normal spinel MgAl₂O₄ | PBE0 | TD 857 K [lab value: Debye temperature 850 K (spinel, single crystal)]
Fe-Ga compound FeGa₃ (No. 136) | HSEsol | TD 457 K [lab value: Debye temperature 382 K (single crystal, calorimetric, T^3 term of heat capacity below 3 K)]